- BaCa2LaAu (P4/mmm): optB88-vdW mean atomic volume 40 A^3/atom
- ZrVAg (P4/nmm), at 2.5 GPa: DFT-PBEsol mean atomic volume 17 A^3/atom
- Hf2ZrNi2 (P4/mbm): DFT (r2SCAN) mean atomic volume 17 A^3/atom
- Fr2LiAs (Cmcm): r2SCAN+rVV10 mean atomic volume 38 A^3/atom
- wurtzite CdS (P63mc): mBEEF mean atomic volume 26 A^3/atom [experimental value: volume = 25.12 Å³/atom (diffraction)]
- Mg4Bi2AsPO12 (Amm2), under 1.5 GPa: DFT (r2SCAN) mean atomic volume 12 A^3/atom
- Mn2SnTe4 (Cmmm): hybrid DFT (HSE06) (remark: not the ground state) mean atomic volume 29 A^3/atom
- LiAgGeO3 (Pnma): DFT (r2SCAN) mean atomic volume 11 A^3/atom
- Cs2PtH4 (P42/mnm): DFT (r2SCAN) mean atomic volume 24 A^3/atom
- B2 CoAl (Pm-3m): hybrid DFT (HSE06) mean atomic volume 11 A^3/atom
- Pd9Pt2Sb (P4/mmm): DFT (r2SCAN) mean atomic volume 15 A^3/atom
- SrCa3Rh2Ag2N2 (Fmmm): vdW-DF2 mean atomic volume 21 A^3/atom
- W8Hg (I4/mmm), [001] axis strained uniaxially by +1.2%: SG4 mean atomic volume 16 A^3/atom
- V2CGa (R-3m): DFT (LDA) mean atomic volume 11 A^3/atom
- Mg3V2O8 (C2/m): DFT (r2SCAN) mean atomic volume 12 A^3/atom
- K2TlAsBr6 (R3): r2SCAN+rVV10 mean atomic volume 35 A^3/atom
- MgIn2S4 (R-3m): r2SCAN+rVV10 mean atomic volume 24 A^3/atom [experimental value: MgIn2S4 (Fd-3m): volume = 21.80 Å³/atom (diffraction)]
- C6H3N2SBr (P-1): r2SCAN+rVV10 mean atomic volume 13 A^3/atom [experimental value: volume = 13.04 Å³/atom (293 K, diffraction)]
- C15H17ClN2 (P-1): r2SCAN+rVV10 mean atomic volume 9 A^3/atom
- Cd3Cr9S16 (P-4m2): DFT (r2SCAN) mean atomic volume 19 A^3/atom
- BeHgZn2Te4 (P-4m2): SevenNet-l3i5 (machine-learned potential) mean atomic volume 30 A^3/atom
- Y6InGa2P3 (C2/m): DFT (r2SCAN) mean atomic volume 25 A^3/atom
- Ni2GaAl (P-6m2): DFT (r2SCAN) mean atomic volume 14 A^3/atom
- KCuTe (Cmcm): DFT (r2SCAN) mean atomic volume 42 A^3/atom [experimental value: KCuTe (P63/mmc): volume = 28.57 Å³/atom (diffraction)]